When BeCdZnTe3 (space group P3m1, trigonal) is calculated with PBE, the E_form is -0.37 eV per atom.
We ran PET-OMAD-S (machine-learned potential) on MgAgBi (space group F-43m, cubic) and found that its cell volume per atom is 24.3 Å³ per atom.
We ran r2SCAN on CsZrF5 (space group C2/c) and found that its net magnetization is 0.00 μ_B/atom.
When MgPtI6 (space group P-31m) is calculated with r2SCAN+rVV10, the mass density is 5.54 g/cm3 and the cohesive energy is 2.61 eV per atom.
We ran r2SCAN on Rh2CoGa (space group P4/mmm) and found that its mass density is 10.45 g/cm3, its decomposition energy (negative if stable) is -2 meV atom⁻¹, its cohesive energy is 5.00 eV per atom and its electronic density of states at the Fermi level N(EF) is 0.53 per eV per atom.
We ran r2SCAN+D3(BJ) on zinc-blende AlAs (space group F-43m) (+1.5% biaxial strain in the (110) plane, other dimensions held) and found that its strain energy is 5.821 meV atom⁻¹ and its mean in-plane normal stress in the tension-positive convention is 2.722 GPa.
We ran r2SCAN on TiTa5AuGe (space group Pmm2, orthorhombic) and found that its mass density is 14.75 g/cm3, its decomposition energy (negative if stable) is 127 meV atom⁻¹, its cohesive energy is 6.63 eV per atom and its electronic density of states at the Fermi level N(EF) is 1.23 per eV per atom.
When LuRh2In2 (space group I4/mmm, tetragonal) is calculated with r2SCAN, the mass density is 9.76 g/cm3, the decomposition energy (negative if stable) is 371 meV atom⁻¹, the cohesive energy is 4.37 eV per atom and the electronic density of states at the Fermi level N(EF) is 0.45 per eV per atom.
When ordered Cd0.75Zn0.25Se (space group P3m1, trigonal) (under biaxial strain of -0.75% in the (0001) plane) is calculated with PBEsol, the hole conductivity effective mass (directional harmonic mean) is 0.172 m_0, the strain energy is 0.991 meV atom⁻¹ and the mean in-plane normal stress in the tension-positive convention is -0.667 GPa.
When CsNa4Hg (space group I4/mcm, tetragonal) is calculated with r2SCAN, the theoretical band gap is 0.00 eV.
We ran PBEsol on LiSnS2 (space group P-3m1, trigonal) and found that its E_form is -0.73 eV per atom.
When KSn2Br5 (space group I4/mcm) is calculated with HSEsol, the net magnetization is 0.00 μ_B/atom.
We ran r2SCAN on Cu2Mg3S4 (space group P-43m, cubic) and found that its net magnetization is 0.00 μ_B/atom.
We ran r2SCAN+rVV10 on Hg3Au2S4 (space group Ccce, orthorhombic) and found that its mass density is 8.27 g/cm3 and its cohesive energy is 2.60 eV per atom.
We ran r2SCAN on Ba4PbBi3O12 (space group P4/m, tetragonal) and found that its mass density is 8.00 g/cm3, its cohesive energy is 4.57 eV per atom and its electronic density of states at the Fermi level N(EF) is 0.133 per eV per atom.
When PbSnF6 (space group R-3, rhombohedral) is calculated with r2SCAN, the net magnetization is 0.00 μ_B/atom.
We ran r2SCAN+rVV10 on Fe2O3·5H2O (space group C2, monoclinic) and found that its E_form is -1.14 eV per atom.
When Cs2O2 (space group Immm) is calculated with HSE06, the theoretical direct band gap is 3.29 eV.
We ran r2SCAN on Tl3ScCl6 (space group Fm-3m, cubic) and found that its average electron effective mass is 1.09 m_0.
When Li4RhF7 (space group F-43m, cubic) is calculated with r2SCAN, the mass density is 3.04 g/cm3 and the cohesive energy is 4.19 eV per atom.
When Sc2InN3 (space group I4/mmm, tetragonal) (uniaxial strain ε = -1.2% along [001]) is calculated with PW91, the theoretical lowest direct bandgap is 0.576 eV.
When Re3Se3SBr (space group P-1) is calculated with r2SCAN+rVV10, the cell volume per atom is 23.2 Å³ per atom.
We ran r2SCAN on YbGa3 (space group Pm-3m, cubic) and found that its net magnetization is 0.00 μ_B/atom.
When LaMgPd (space group P-62m, hexagonal) is calculated with r2SCAN, the cell volume per atom is 24.0 Å³ per atom.
When KCr3SiO8 (space group Cm, monoclinic) is calculated with r2SCAN, the E_form is -2.41 eV per atom.
We ran r2SCAN+rVV10 on SbAsO4 (space group P2_1/m, monoclinic) and found that its cell volume per atom is 14.6 Å³ per atom. As measured, SbAsO4 (P21/m) has a volume of 14.65 Å³/atom (diffraction).
We ran PBEsol on CaAl2Si2-type BaMg2As2 (space group P-3m1) and found that its mass density is 4.221 g/cm3, its mean NN distance is 2.823 Å, its unit-cell edge length a is 4.464 Å, its c-axis length is 7.654 Å and its average distance from the As site to its 4 nearest neighbors is 2.704 Å.
We ran r2SCAN+rVV10 with independent particles and HSE06's gap on Ba2HgAs2 (space group Ibam, orthorhombic) and found that its linear absorption coefficient at a wavelength of 1310 nm is 0.00 per μm.
We ran r2SCAN on ThGeS (space group I4/mmm, tetragonal) and found that its S release energy relative to solid S is 2.94 eV per S atom and its first-step mass loss due to S release is 9.5 %.
When Ga2AlAs3 (space group Cm, monoclinic) is calculated with PET-OMat-S (machine-learned potential), the bulk modulus B0 is 62 GPa.
When BaLaMnFeO6 (space group P4/nmm, tetragonal) is calculated with r2SCAN, the net magnetization is 0.00 μ_B/atom.
When BaAcAgO3 (space group Imm2, orthorhombic) is calculated with r2SCAN, the mass density is 7.94 g/cm3 and the cohesive energy is 5.23 eV per atom.